First-principles data

hybrid DFT (HSE06) predicts that PdCrTe$_6$ (space group P$\bar{1}$, #2) has a calculated band gap of 0.0 eV.
hybrid DFT (HSE06) gives Cs3Rb5Se4 (space group Pm) a calculated band gap of 2.6 eV.
hybrid DFT (HSE06) gives a randomly substituted solid solution of GdGa$_{0.75}$Sc$_{0.25}$O$_3$ (space group Pnma, #62) a calculated band gap of 6.0 eV.
hybrid DFT (HSE06) gives bismuth oxide (space group P4$_2$/nmc, #137) a calculated band gap of 2.4 eV. Experiment gives Bi2O3 (α, monoclinic, P21/c) a band gap of 2.85 eV.
MS1 gives Mg$_6$RuIn$_2$ (space group P$\bar{6}$2m, #189) a calculated band gap of 0.0 eV.
SCAN+rVV10 gives a (11$\bar{2}$0)-oriented surface of Ba$_2$MgAu (space group R3m, #160) (d$_{slab}$ = 14.2 Å) a calculated band gap of 0.0 eV.
hybrid DFT (HSE06) gives MnFeNi$_4$GaSi (space group P4mm, #99) ((2+2) SL) a calculated band gap of 0.0 eV.
TASK gives Ca$_3$AlGa$_2$Si$_2$NbO$_{14}$ (space group C2, #5) (uniaxial strain ∥ [100]: +1%) a calculated band gap of 4.9 eV.
hybrid DFT (HSE06) gives HfIrZnAl (space group F-43m) a calculated band gap of 0.4 eV.
r²SCAN0 predicts that CaAg$_2$SnSe$_4$ (space group I$\bar{4}$, #82) has a calculated band gap of 2.3 eV.
ωB97X gives Ca$_2$MgO$_3$ (space group P$\bar{3}$m1, #164) a calculated band gap of 10.9 eV.
an optimally tuned hybrid with spin-orbit coupling gives CuCdZnAlTe$_4$ (space group I$\bar{4}$, #82) a calculated band gap of 2.2 eV.
hybrid DFT (HSE06) predicts that AgInF$_6$ (space group R$\bar{3}$, #148) has a calculated band gap of 2.9 eV.
hybrid DFT (HSE06) predicts that Ca$_2$YVO$_6$ (space group P2$_1$/c, #14) has a calculated band gap of 3.2 eV.
hybrid DFT (HSE06) gives Cs$_2$TeBr$_4$I$_2$ (space group C2/m, #12) a calculated band gap of 2.1 eV. Measurements on Cs2TeBr4I2 (alloy, Fm-3m) find a band gap of 1.73 eV (300 K, UV-vis absorption).
DFT (r2SCAN) gives Pd2Ag5Au4 (space group P2/m) a calculated band gap of 0.0 eV.
DFT-PBEsol gives ScTiAl$_6$ (space group Fm$\bar{3}$m, #225) a calculated band gap of 0.0 eV.
DFT (r2SCAN) gives the (11-20) surface of Sb3Te2 (space group R-3m) (10.5 Å film) a calculated band gap of 0.0 eV.
revTPSS gives Ag$_2$Li$_2$SrP$_2$ (space group R$\bar{3}$m, #166) (in the unit cell of Na$_2$Li$_2$SrP$_2$) (remark: doubtful: the gap is so narrow that the bands may be crossed or inverted) a calculated band gap of 0.1 eV.
hybrid DFT (HSE06) gives CaAg$_2$F$_8$ (space group C2/c, #15) a calculated band gap of 3.5 eV.
hybrid DFT (HSE06) gives a random alloy of Al0.75Sc0.25N (space group P63mc) a calculated band gap of 4.9 eV.
hybrid DFT (HSE06) gives Mn$_3$CrO$_8$ (space group R$\bar{3}$m, #166) a calculated band gap of 2.1 eV.
hybrid DFT (HSE06) predicts that RbEuAsS$_3$ (space group P2$_1$/c, #14) has a calculated band gap of 2.1 eV. When RbEuAsS3 (P21/c) is measured, the band gap is 2.0 eV.
DFT (r2SCAN) gives IrIn$_2$BiO$_8$ (space group Cmmm, #65) a calculated band gap of 0.2 eV.
hybrid DFT (HSE06) predicts that copper molybdate (space group P$\bar{1}$, #2) has a calculated band gap of 3.7 eV.
hybrid DFT (HSE06) predicts that C6H6Br3N (space group P21/m) has a calculated band gap of 4.5 eV.
r²SCAN+rVV10 predicts that Y$_2$ZrS$_5$ (space group Pnma, #62) has a calculated band gap of 1.5 eV.
evGW0@r²SCAN predicts that Mg$_3$Hg$_2$Se$_3$Te$_2$ (space group Cm, #8) has a calculated band gap of 1.5 eV.
hybrid DFT (HSE06) predicts that BiMo$_2$F$_{11}$ (space group Ibam, #72) has a calculated band gap of 2.9 eV.
MS2 predicts that SnGe$_4$C (space group I$\bar{4}$m2, #119) (+1.5% isotropic strain within the (001) plane) has a calculated band gap of 0.0 eV.
hybrid DFT (HSE06) predicts that a (11$\bar{2}$0)-oriented surface of SrHfP$_2$ (space group R3m, #160) (d$_{slab}$ = 5.7 Å) has a calculated band gap of 0.6 eV.
GW (G0W0@r²SCAN) predicts that PbZn$_{16}$Ti$_7$O$_{32}$ (space group C2, #5) (start: r²SCAN) has a calculated band gap of 4.4 eV.